crystal, space group, case, theory, remark, highest optical phonon frequency at Γ [cm^-1], observed
Cs2TeI6, Fm-3m, at 1 GPa, PBEsol, without LO-TO splitting, 169, -
wurtzite ZnO, No. 186, -, PBEsol, without LO-TO splitting, 532, "highest zone-centre phonon 551.7 cm⁻¹ (single crystal, 10 K, inelastic neutron scattering)"
4H-PbI₂, -, -, r2SCAN+rVV10, without LO-TO splitting, 127, "PbI2 (P-3m1): highest zone-centre phonon 93.97 cm⁻¹ (film, Raman spectroscopy)"
TaSiC₂, No. 160, -, PBEsol, without LO-TO splitting, 720, -
2H-SiC, No. 186, at 6 GPa, PBE, without LO-TO splitting, 842, "SiC (3-layer polytype, F-43m) at ambient pressure: highest zone-centre phonon 795 cm⁻¹ (Raman)"
TaNbC2, P-6m2, -, PBEsol, without LO-TO splitting, 697, -
LiRhO₂, No. 166, in the unit cell of LiCoO₂, PBE, without LO-TO splitting, 592, -
hcp Zn, No. 194, at 8 GPa, r2SCAN, without LO-TO splitting, 176, "Zn (hcp, P63/mmc) at ambient pressure: highest zone-centre phonon 4.57 THz (80 K, Γ3+ mode)"
C, No. 227, +0.8% uniaxial deformation along [001], PBE, without LO-TO splitting, 1295, "unstrained C (diamond, Fd-3m): highest zone-centre phonon 1332 cm⁻¹ (single crystal, T2g, Raman)"
CoNi₂Al, No. 166, -, EAM (force field), doubtful: it relaxed to a cell whose proportions differ from the given one's by over 8%; without LO-TO splitting, 310, -
alpha-TeO₂, No. 92, -, HSE06, without LO-TO splitting, 813, "highest zone-centre phonon 786 cm⁻¹ (at 85 K, by Raman scattering, on a single crystal)"
Na3As-type Na₃P, -, -, PBEsol, without LO-TO splitting, 237, -
BaSrTi₂O₆, No. 8, -, HSE06, without LO-TO splitting, 769, -
Cu2S, P43212, -0.5% uniaxial strain along [110], PET-OMat-S (machine-learned potential), without LO-TO splitting, 311, -
CuAlTe₂, No. 166, -, SevenNet-l3i5 (machine-learned potential), without LO-TO splitting, 238, -
Pb₃Ge₂Si, No. 156, -, MACE-MPA-0 (machine-learned potential), without LO-TO splitting, 252, -